Calculated properties

## NiPtSi (Pnma), (210) surface, slab: large
r²SCAN results
r2SCAN Ead(H2O): -0.44 eV
r2SCAN Ead(NH3): -0.86 eV
ΔEad(H2O) − ΔEad(NH3) from DFT with r²SCAN: 0.41 eV

## Sm(SeO3)Cl (Pnma, #62), substitutional C impurity at the O site (C(O)), 4c site (0.25, 0.25, 0.81)
r²SCAN with HSE06 band edges results
remark: further charges may be stable; 4f levels left out
E(3+/2+) - E_VBM: 0.82 eV
E_CBM - E(3+/2+): 5.22 eV
E(2+/+) - E_VBM: 1.97 eV
E_CBM - E(2+/+): 4.07 eV
E(+/0) - E_VBM: 3.06 eV
E_CBM - E(+/0): 2.99 eV

## Y2Ag3Cd3 (R3m, #160)
r²SCAN results
4d-projected local density of states at the Fermi level per eV per yttrium atom: 1.28
4d-projected local density of states at the Fermi level per eV per silver atom: 0.055
4d-projected local density of states at the Fermi level per eV per cadmium atom: 0.010

## ZrO2 (zirconium oxide) (P42/nmc, #137), interstitial Zn atom (Zn(i))
DD-RSH-CAM results
remark: further charges may be stable
E(2+/0) - E_VBM: 5.66 eV
E_CBM - E(2+/0): 1.00 eV

## amorphous Ge11As23Se66 (at.%)
r²SCAN with HSE06's shift results
remark: a learned potential made the glass; this method failed a lab check: Tauc gap, between like materials
computed optical gap E_opt from Tauc extrapolation: 1.59 eV

## Sc11Ti8Sb8Te3 (I4/mmm, #139)
GGA-PBEsol results
total magnetic moment per atom: 0.0 μB per atom

## SrCa2Te3 (Immm, #71), Ca vacancy (V(Ca))
r²SCAN+rVV10 with HSE06 band edges results
no. of unpaired e⁻ (charge -1): 1
no. of unpaired e⁻ (charge -2): 0.00

## Sc3TiSn2N2 (P3m1)
r²SCAN results
C11: 239 GPa
C12: 73.5 GPa
C13: 62.3 GPa
C33: 255 GPa
C44: 81.0 GPa
C14: 2.0 GPa

## Zn2GaNO2 (Cmc21)
PBE0 results
lowest ω_opt(Γ) (< 0 if imaginary): 111.1 cm⁻¹

## Si2BAs (I-42d, #122), holes
r²SCAN with spin–orbit coupling results
remark: The undoped crystal's own electrons and holes change the coefficient by 10 μV/K or more up to 10¹⁸ per cm³ at 300 K, up to 10¹⁹ at 600 K and up to 10²⁰ at 900 K, and the second set's often at heavier doping and lower temperature too. Those values hang on the gap, and on giving electrons and holes the same relaxation time. r2SCAN usually makes a gap too narrow. HSE06 gives these bands a gap of 0.58 eV
peak τ-scaled power factor σS²/τ at 300 K: 12 ×10¹⁰ W/(m K² s)
peak τ-scaled power factor σS²/τ at 600 K: 41 ×10¹⁰ W/(m K² s)
peak τ-scaled power factor σS²/τ at 900 K: 78 ×10¹⁰ W/(m K² s)

## Sc2OsTl (P4/mmm)
r²SCAN results
reflectance at 450 nm: 49 %
reflectance at 550 nm: 53 %
reflectance at 633 nm: 57 %
reflectance at 650 nm: 57 %

## Li8Zn2Ge3 (R-3c)
r²SCAN results
reflectance at 450 nm: 52 %
reflectance at 550 nm: 49 %
reflectance at 633 nm: 42 %
reflectance at 650 nm: 41 %

## GeSe2 (germanium diselenide) (Fdd2, #43)
r²SCAN results
bulk modulus: 14 GPa

## C38H40Cl6N6O2S2 (P-1, #2), under 2 GPa
rVV10 results
mean atomic volume: 10 Å³/atom
experimental value: C38H40Cl6N6O2S2 (P-1) at ambient pressure: volume 11.05 Å³/atom (173 K, diffraction)

## C16H28N2NiO8 (P-1, #2)
HSE06 results
computed min. direct gap: 5.07 eV

## Ru3Ga2Ge (Cmmm, #65)
r²SCAN results
remark: metallic, and in good metals electrons carry most of the heat
bulk/shear modulus ratio: 2.43
longitudinal sound velocity: 5.78 km/s
vt: 2.98 km/s
Debye velocity: 3.33 km/s
ΘD: 417 K
minimum phonon thermal conductivity: 1.2 W/(m K)

## LiCu3 (Pm-3m, #221)
WC results
remark: doubtful
average Fermi velocity: 7.434 10⁵ m/s

## YMnCoB2 (I-4m2, #119)
r²SCAN results
real part of the dielectric constant at a wavelength of 633 nm: 1.6
ε2 at 633 nm: 17

## Cu2Ni2O5 (P3m1, #156)
r²SCAN+U results
formation enthalpy: -0.8 eV atom⁻¹

## L12 NbRh3, biaxially strained by -1% in the (111) plane
r²SCAN results
remark: without LO-TO splitting
ω_max(Γ): 236 cm⁻¹

## amorphous O66.67Ge33.33, interstitial F atom (F(i))
HSE06 results
remark: this method failed its lab check; a learned potential made the glass
std. dev. of the 0/-1 charge transition level (above VBM, over sites): 0.23 eV

## Sr2Fe2OS2Cl2 (I4/mmm, #139), -1% uniaxial deformation along [001]
GGA-PBEsol results
remark: without LO-TO splitting
ω_max(Γ): 350 cm⁻¹

## Ta2MoSe4Te2 (P3m1), -1.2% uniaxial strain along [11-20]
optB88-vdW results
N(E) within ~0.2 eV of EF: 0.740 states/eV per atom

## Y2IrPtC (P4/mmm, #123)
r²SCAN results
minimum iridium–carbon bond distance d_min: 1.90 Å
minimum yttrium–carbon bond distance d_min: 2.49 Å
minimum yttrium–platinum bond distance d_min: 3.13 Å

## Li4GaRuO6 (C2, #5)
r²SCAN results
conduction-band effective mass along b: 2.5 m0
electron mass 3° off the a-axis: 7.7 m0
electron effective mass in a direction tilted 3 degrees from the perpendicular to the ab plane: 20 m0

## Hf3TiIn (Imm2, #44)
GGA-PBEsol results
θD from elastic constants: 242.8 K

## In7RhGeO8 (F-43m)
r²SCAN results
largest squared electromechanical coupling factor for thickness-shear vibration: 3.8 %
largest effective transverse piezoelectric coefficient of a clamped film: 0.70 C m⁻²
energy-harvesting figure of merit FOM_max: 3.3 GPa

## Mn5Si3-type Y5Si3(0001)/hexagonal MoS2(0001) contact
r²SCAN+rVV10 with HSE06 band edges results
remark: this method failed a lab check: a barrier's change between two metals on one substrate
electron Schottky barrier: 0.48 eV
hole Schottky barrier: 0.97 eV

## Y5Ge1.5Ga1.5 (P63/mcm), random alloy
r²SCAN results
mixing energy per atom (ΔE_mix): -12.7 meV per atom
ΔH_mix/[x(1 − x)]: -0.136 eV per shared site
spin magnetisation per atom: 0.01 μB per atom
density: 5.29 g/cc
departure of the cell volume from Vegard's law (positive if larger): 0.0 %

## monoclinic HfO2 (P21/c), In on Hf's site next to Mg on Hf's site
HSE06 results
E(−/3−) - E_VBM: 1.75 eV
E_CBM - E(−/3−): 3.94 eV

## Rh2Pt8Zn (C2/m, #12)
r²SCAN results
number of 4d electrons per rhodium atom in filled states: 8.2
occupied Rh 4d band center relative to the Fermi level: -2.70 eV
number of 5d electrons per platinum atom in filled states: 9.0
occupied Pt 5d band center relative to the Fermi level: -3.52 eV
number of 3d electrons per zinc atom in filled states: 10
occupied Zn 3d band center relative to the Fermi level: -7.24 eV

## LuCo3B2 (P6/mmm, #191)
r²SCAN+rVV10 results
formation enthalpy: -0.5 eV atom⁻¹